DFT results

1. Mg2Ni3Sn [P6_3/mmc]: r2SCAN calculated band gap including spin-orbit coupling 0.00 eV
2. Ba3Br2Sn [Immm]: r2SCAN+rVV10 occupation n_5p per Ba atom 5.9, occupied Ba 5p band centre relative to E_F -14.43 eV, occupation n_5s per Sn atom 1.7, occupied Sn 5s band centre relative to E_F -6.17 eV, occupation n_5p per Sn atom 4.5, occupied Sn 5p band centre relative to E_F -0.74 eV
3. Ga2S5Sn2 [Pna2_1]: vdW-DF2 V/N 27.0 Å³/atom [lab value: volume 23.33 Å³/atom (diffraction)]
4. C45H27EuO6 [P1]: r2SCAN+rVV10 magnetic moment at the Eu site 6.18 μ_B
5. AlCoO3 [R-3]: r2SCAN+U Al quadrupolar coupling constant C_Q (absolute value) 2.56 MHz, highest nuclear quadrupole resonance frequency of aluminum 0.767 MHz, electric field gradient V_zz at O -6.64 ×10²¹ V/m², O quadrupolar asymmetry parameter η_Q 0.09, O quadrupolar coupling constant C_Q (absolute value) 4.11 MHz, highest nuclear quadrupole resonance frequency of oxygen 1.23 MHz
6. Cs3CmSb2O6 [P-3m1]: r2SCAN maximum sphere-projected spin moment 6.43 μ_B
7. Bi2BrLuO4 [P4/mmm]: r2SCAN static dielectric constant ε_0 23.0
8. GaLuO6Zn3 [R3m]: r2SCAN magnetic moment 0.00 Bohr magnetons per atom